Simulation summary

crystal; symmetry; case; measured; theory; volume [Å³/atom]
InSc2S; R-3m, #166; +1.5% uniaxial strain along [1-100]; -; LDA; 20
InLa2CaO; P4/mmm, #123; -; -; HSE; 25
Cs5H4Br; C2/m, #12; -; -; r²SCAN+rVV10; 35
Ga7NP6; R3m, #160; -; -; GGA-PBEsol; 19
Ru6CaP4; P-6m2, #187; -; -; r²SCAN; 14
HgNaAs; Fddd, #70; -; -; r²SCAN+rVV10; 28
NbKO2; R3m, #160; -; -; GGA-PBEsol; 13
ordered AuIn0.5Al1.5; P-4m2, #115; -; -; HSE; 19
antiperovskite SnCa3O; -; -0.75% uniaxial strain along [111]; unstrained SnCa3O (Pm-3m): volume = 22.59 Å³/atom (diffraction); r²SCAN-L; 22
AgNaSiF6; P21/c, #14; -; -; r²SCAN; 12
TaTiSi2As2; P4mm; -; -; PET-OMAD-S (machine-learned potential); 16
PaIn2PbBr8; P2/m, #10; -; -; r²SCAN+rVV10; 38
MnCoRb2Cl6; R-3m, #166; -; -; r²SCAN+U; 25
Ir12HfSc3; P4/mmm, #123; -; -; r²SCAN; 15
MgCuAgSiTe3Se; Pc, #7; -; -; r²SCAN+rVV10; 27
TlV3O9; C2/m; -; -; r²SCAN+rVV10; 12